Simulation summary

perovskite RbCaH3 by DFT (r2SCAN) => volume 18 Å³/atom [experiment: volume 18.80 Å³/atom (diffraction)]
3C-SiC, silicon antisite on the carbon site (Si_C) by r²SCAN with HSE06 band edges => emission width at 300 K (electron capture at charge +1) 0.38 eV